First-principles data

Ni6SiAs (Cmcm) was studied in r2SCAN, where its average volume per atom equals 10.8 Å³ per atom.
Within r2SCAN, LaYSn₆ (No. 123) is found to have a lanthanum 5d occupation number per atom of 2.4, a centroid of the occupied La 5d PDOS (EF = 0) of -3.04 eV, a lanthanum 4f occupation number per atom of 0.2, a centroid of the occupied La 4f PDOS (EF = 0) of -1.21 eV, an yttrium 4d occupation number per atom of 2.2 and a centroid of the occupied Y 4d PDOS (EF = 0) of -2.89 eV.
Rb₂Tl₂Br₅ (No. 46) was studied in r²SCAN+rVV10, where its Tl-6s N(EF) per eV per Tl atom equals 0.20, its Tl-6p N(EF) per eV per Tl atom equals 0.034 and its Br-4p N(EF) per eV per Br atom equals 0.11.
Within r²SCAN+rVV10, Si (100) with a CaNb₂O₆ (110) overlayer, fit 3 is found to have a work per unit area to separate the interface into two free surfaces of 1.13 J/m², a shortest interatomic distance across the interface of 1.66 Å and an interfacial dipole of -0.580 eV.
Within r2SCAN, W10GeSi5 (I422) is found to have an E_f of -0.08 eV per atom.
Sr₂MnCrO₆ (No. 225) was studied in r2SCAN, where its Curie transition temperature equals 552 K, its mean-field transition temperature TMF equals 733 K, its Weiss temperature θW equals -535 K and its width of the magnon spectrum equals 258 meV.
Within HSE06, Mg₂PbF₆ (11-20) (No. 162) (10.6 Å film) is found to have a surface electron affinity (EA) of 1.98 eV.
Within r2SCAN, Rh₄Pt₃Cu (No. 12) is found to have a ħω_p (intraband, unscreened) of 4.11 eV, a minimum Drude plasma frequency over polarization directions of 3.72 eV, a LSPR quality factor −ε′/ε″ (λ = 633 nm) of 1.1, an αs (opaque sample) of 19 %, a daylight transmittance of a 10 nm film of 14 % and a hyperbolic bandwidth of 0.00 eV.
Li₂BaGeTeS₃ (No. 8) was studied in HSE06, where its calculated electronic band gap equals 2.38 eV.
Within LDA, CuAlS2 (P63/mmc) (+2.4% uniaxial strain along [11-20]) is found to have an average volume per atom of 18.0 Å³ per atom. Experimentally, unstrained CuAlS2 (I-42d) has a volume of 18.38 Å³/atom (diffraction).
BaAu₂ZnAl (No. 119) was studied in r2SCAN (remark: metallic, and in good metals electrons carry most of the heat), where its carrier thermal conductivity at 300 K according to the Wiedemann–Franz law equals 22 W/mK, its Pugh's ratio B/G equals 3.95, its longitudinal sound velocity equals 2.96 km s⁻¹, its shear-wave speed cs equals 1.29 km s⁻¹, its Debye velocity equals 1.46 km s⁻¹, its Debye characteristic temperature equals 152 K and its glass limit of κ_lat equals 0.38 W/mK.
Na2ScPuO6 (R-3) was studied in r2SCAN, where its electron density-of-states effective mass equals 7.2 m0, its NC (300 K) equals 4.9e+20 per cm³, its gap to the next-higher conduction band in the same spin channel equals 0.00 eV, its effective mass of a hole (m*h) equals 3.2 m0, its hole density-of-states effective mass equals 10 m0 and its 300 K effective density of valence-band states NV equals 8.1e+20 per cm³.